Simulation summary

[r2SCAN] (110)-oriented NbAu surface (space group P4/nmm, tetragonal): WF = 4.7 eV
[r2SCAN] Co2SnP (space group Pmmn, orthorhombic): average atomic basin volume of cobalt from Bader analysis = 11.3 Å3, average atomic basin volume of tin from Bader analysis = 18.7 Å3, average atomic basin volume of phosphorus from Bader analysis = 13.8 Å3
[r²SCAN+U] Sr3Mn2PuO9 (space group P-3m1, trigonal): shortest Mn–O bond length = 1.88 Å, shortest Pu–O bond length = 2.15 Å, shortest Sr–O bond length = 2.62 Å
[MS2] C14 YOs2 (space group P63/mmc, hexagonal): formation enthalpy = -0.2 eV atom⁻¹ [measured: formation enthalpy -74.4 kJ/mol (powder, direct synthesis calorimetry at 1473 K)]
[r2SCAN] In3GaO6 (space group Pmmn): magnetization M = 0.0 μB per atom
[r2SCAN] SrLa3Rh4O12 (space group Pm, monoclinic): d ln M/d ln V = 1.80, bulk modulus −V(∂P/∂V) = 187 GPa
[r²SCAN + SOC] NaTbO2 (space group I41/amd), electrons: (PF/τ)_max (300 K, abs(S) ≥ 100 μV/K) = 5.5 ×10¹⁰ W/(m K² s)
[rVV10] TaS2 (space group R-3m), Ga substituting for Ta, 1 in 8: substitution energy = 2.0 eV
[r2SCAN] TiAu2 (space group I4/mmm, tetragonal), -0.75% biaxial strain in the (110) plane: magnetization M = 0.2 μB per atom
[r²SCAN+rVV10 with HSE06 band edges] GaAl2Sb3 (space group Cc), Si on Al's site, site 4a at -0.0 0.25 0.5: zero-phonon line energy E_ZPL for capture of a hole by the defect with charge -1 = 1.22 eV
[r²SCAN + SOC] Fe4NiRh5 (space group P4/mmm, tetragonal): magnetization due to electron spin = 1.71 T
[r2SCAN] Ba2SrSi6O12N2 (space group P-3, trigonal): K_0 = 81 GPa
[r²SCAN+rVV10] NiV2Se4 (space group P-3m1, trigonal): elastic stiffness constant C11 = 102 GPa, elastic stiffness constant C12 = 49.7 GPa, elastic stiffness constant C13 = 21.1 GPa, elastic stiffness constant C33 = 65.7 GPa, elastic stiffness constant C44 = 20.2 GPa, elastic stiffness constant C14 = 0.7 GPa
[r2SCAN] rock-salt ytterbium monoxide: volume per atom = 14 Å³ per atom [measured: volume 14.35 Å³/atom (diffraction)]
[r2SCAN] Y2GaP (space group Cmcm, orthorhombic): highest phonon energy ħω_max = 40 meV
[r²SCAN+U] (100)-oriented La2NiO4 surface (space group P42/ncm, tetragonal), half a layer of O termination above O: surface energy per unit area = 1.1 J/m^2
[r²SCAN+D3(BJ)] H6O2ICl (space group R3m), -3% biaxial strain in the (0001) plane: softest optical mode frequency at q = 0 (negative if unstable) = 68.78 cm-1
[r²SCAN+rVV10 with HSE06 band edges] Ag2Ga2TeSe3 (space group C2), Te vacancy, in the growth that favours it most: defect formation energy E^f for a mid-gap Fermi level = 2.17 eV
[r2SCAN] LaTi4S8 (space group R-3m): saturation magnetisation μ_0M_s = 0.009 T, Fermi-level spin polarization = 16 %
[r2SCAN] Pr3OsO7 (space group Cmcm, orthorhombic) (remark: has imaginary modes): minimum phonon frequency (negative if imaginary) = -39 cm-1, maximum phonon frequency = 772 cm-1
[HSE06 + SOC] double perovskite LiLa2TaO6, holes: Seebeck coefficient at 900 K and a carrier concentration of 1e+18 cm⁻³ = 871 μV K⁻¹, Seebeck coefficient at 900 K and a carrier concentration of 1e+19 cm⁻³ = 672 μV K⁻¹, Seebeck coefficient at 900 K and a carrier concentration of 1e+20 cm⁻³ = 474 μV K⁻¹, Seebeck coefficient at 900 K and a carrier concentration of 1e+21 cm⁻³ = 276 μV K⁻¹
[r²SCAN+rVV10] K2PdI4 (space group I4/mmm): distance to the convex hull = 37 meV per atom, E_coh = 2.78 eV atom⁻¹, density = 4.05 g cm⁻³, ΔH_f (incl. SOC) = -1.033 eV atom⁻¹
[r²SCAN+rVV10 shifted to the HSE06 gap] K2MnP2S6 (space group P21/c, monoclinic): index of refraction at 589 nm almost perpendicular to the ab-plane = 2.06, index of refraction for b-polarized light (589 nm) = 2.15, principal refractive index at 589 nm (7° from a) = 2.29
[DD-r²SCANH with spin-orbit coupling] Ag2GaAlTe4 (space group I-4): DD-r²SCANH direct–fundamental gap difference E_g,dir − E_g = 0.00 eV